When Tl2S (R3) is calculated with r²SCAN+rVV10, the m$_e$* (DOS) is 3.6 mₑ, the N$_c$ at 300 K is 1.7e+20 per cm³, the gap to the next-higher conduction band is 0.01 eV, the effective mass (holes) is 1.6 mₑ, the hole density-of-states effective mass is 1.4 mₑ and the valence band effective density of states N$_v$ at 300 K is 4e+19 per cm³. We ran r2SCAN on Cu$_2$MnS$_4$Zn (I$\bar{4}$2m, No. 121) (T = 300 K) and found that its cubic anharmonicity of the forces at classical thermal amplitudes as a percentage of the harmonic term is 25, its percent of heat-carrying phonon scattering due to four-phonon processes is 22 and its percent of lattice heat conduction due to interband phonon tunneling is 1. We ran r²SCAN with HSE06 band edges on oxygen-site nitrogen (N$_{O}$) in Gd2S3-type O$_3$Y$_2$ (Pnma, No. 62) (Wyckoff position 4c at (0.13, 0.25, 0.78), growth conditions giving the defect its lowest formation energy) and found that its defect formation energy of the +3 charge state for E$_F$ at the valence band edge is -1.98 eV, its defect formation energy of the +2 charge state for E$_F$ at the valence band edge is -1.26 eV, its defect formation energy of the 0 charge state for E$_F$ at the valence band edge is 1.87 eV and its defect formation energy of the -1 charge state for E$_F$ at the valence band edge is 3.92 eV. We ran r²SCAN+rVV10 on the BeCd$_3$Te$_4$(110) surface (I$\bar{4}$2m, No. 121) (against: water) and found that its E$_{vac}$ − E$_{VBM}$ (semilocal DFT) is 5.47 eV and its surface semi-local DFT electron affinity (EA) is 3.65 eV. When CaGa$_4$NiPd$_2$ (R$\bar{3}$m, No. 166) is calculated with r2SCAN, the imaginary part of the dielectric constant due to interband transitions at 3 eV is 9.9 and the imaginary part of the dielectric constant due to interband transitions at 5 eV is 6.0. We ran r²SCAN+rVV10 on I$_3$KNaTl (P2$_1$/m, No. 11) and found that its calculated direct band gap with SOC is 2.71 eV. We ran r2SCAN on Au$_3$Ti$_4$W (P4/mmm, No. 123) and found that its electric field gradient V$_{zz}$ at W is 32.1 ×10²¹ V/m² and its asymmetry parameter of the electric field gradient at W is 0.00. Experiment gives MgO6Sb2 (P42/mnm) a refractive index of 1.885 (bystromite, at 589 nm). When trirutile MgO$_6$Sb$_2$ is calculated with r²SCANh, of the electrons alone, at long wavelengths, the birefringence magnitude is 0.080 and the refractive index n is 1.908. When AlMgZr$_6$ (P4/mmm, No. 123) is calculated with PET-OMat-S (machine-learned potential), the wavenumber of the lowest-lying optical phonon at the Brillouin zone centre (negative if imaginary) is 106.3 cm⁻¹. We ran r2SCAN on SrHfTeO6 (P-31c) (at 600 K) and found that its median group velocity v$_g$ of the heat carriers in the direction of maximum thermal conductivity is 2.1 km s⁻¹ and its median lifetime of the phonons responsible for heat conduction along the easiest heat-flow direction is 5.5 ps. We ran PBEsol+DMFT at 600 K on FeLi$_2$O$_3$ (C2/m, No. 12) (double counting: following, bands: pbesol, kelvin: 600) and found that its relative DMFT spectral weight of the magnetic ions at the poorer gap edge (taken as 0 for no gap or a gap set by a wide band) is 44 %. We ran r2SCAN on AgAs$_3$H$_2$O$_9$ (P$\bar{1}$, No. 2) and found that its electric field gradient V$_{zz}$ at Ag is -5.85 ×10²¹ V/m² and its asymmetry parameter of the electric field gradient at Ag is 0.83. We ran r2SCAN on Cl$_6$CuLiRb$_2$ (Fm$\bar{3}$m, No. 225) and found that its formation energy relative to the convex hull is 30 meV atom⁻¹, its atomisation energy per atom is 3.02 eV per atom and its crystallographic density D$_x$ is 3.14 g/cm^3. When AuPd$_2$Zn$_3$ (P4/mmm, No. 123) (at p = 2.5 GPa) is calculated with PBEsol, the cell volume per atom is 14.0 A^3/atom. When Y2Rh3In (P-3m1) is calculated with r2SCAN, the electric field gradient V$_{zz}$ at In is -0.50 ×10²¹ V/m², the asymmetry parameter of the electric field gradient at In is 0.00, the absolute value of eQV_zz/h at the indium nucleus is 9.30 MHz and the max. NQR freq. (In) is 1.55 MHz. We ran r²SCAN with HSE06 band edges on Dy on Ba's site in BaZn2(PO4)2 (P21/c) (in the growth that favours it most) and found that its formation energy (E$_F$ = E$_g$/2) is 1.14 eV. We ran r²SCAN+rVV10 with HSE06 band edges on P-3c1 Mg4Ta2O9(0001) on P63mc CdSe(0001)A and found that its valence band step from CdSe to Mg$_4$Ta$_2$O$_9$ is -1.66 eV and its conduction band step from CdSe to Mg$_4$Ta$_2$O$_9$ is 2.77 eV. When MgPt$_2$SrZn (I$\bar{4}$m2, No. 119) is calculated with PBEsol, the enthalpy of formation is -0.69 eV per atom. When CdHg$_2$MgSe$_4$ (P$\bar{1}$, No. 2) is calculated with HLE17, the calculated bandgap is 1.65 eV. When Pt on Ga's site in amorphous Ga2O3 is calculated with HSE06 (remark: this method failed its lab check; a learned potential made the glass; often metastable), the SD of the (-1/-2) level above E$_V$ over sites is 0.24 eV, the SD of the (-2/-3) level above E$_V$ over sites is 0.88 eV and the SD of the (-1/-3) level above E$_V$ over sites is 0.39 eV. When AcCs$_2$Np$_2$O$_7$ (P2$_1$, No. 4) is calculated with r²SCAN+U, the enthalpy of formation is -3.09 eV per atom. We ran r²SCAN+rVV10 shifted to the HSE06 gap on Sr2NCl3 (C2/m) and found that its calculated absorption edge offset above E$_g$ is 0.07 eV, its direct absorption edge (α = 10 μm⁻¹) is 3.78 eV, its direct contribution to the absorption coefficient at 589 nm is 0.00 per μm and its maximum theoretical PV efficiency for a 0.5-micrometer-thick absorber (direct absorption only) is 7.8 %. Experiment gives Br8Nb3 (R-3m) an optical gap of 0.37 eV (layer-dimerized low-temperature phase, single crystal, FTIR transmission spectroscopy). When Br$_8$Nb$_3$ (R$\bar{3}$m, No. 166) is calculated with HSE06, the calculated minimum direct band gap is 1.26 eV. Experimentally, MgTe (F-43m) has a band gap of 3.5 eV (quoted in the Experimental column of Table 1). We ran SCAN on MgTe (F$\bar{4}$3m, No. 216) and found that its calculated bandgap is 3.04 eV.